r2SCAN meta-GGA predicts that Ca₃CeNp₂P₆ (space group C2/m) has a net magnetization of 0.50 μB/atom. r2SCAN meta-GGA gives NbO₈P₂Sr (space group C2/m) a net magnetization of 0.00 μB/atom. r2SCAN+rVV10 gives Ba₄Co₂I₅Se₄ (space group I4/m) a net magnetization of 0.07 μB/atom. r2SCAN+U+rVV10 predicts that Cl₈CrCu₂K (space group P1̄) has a net magnetization of 0.00 μB/atom. r2SCAN+U gives Mn₂O₇Y₂ (space group Fd3̄m) a net magnetization of 0.55 μB/atom. Experimentally, it has a saturation moment per atom of 0.4818 μB (powder, 5 K, magnetization versus field). HSE06+D3 predicts that CuGaMg₂Te₄ (space group I4̄2m) has a net magnetization of 0.00 μB/atom. r2SCAN meta-GGA gives Ca2NiPd4Ge3 (space group P-4m2) a net magnetization of 0.00 μB/atom. HSE06 hybrid DFT gives MgMn₂O₃ (space group C2/m) a net magnetization of 0.00 μB/atom.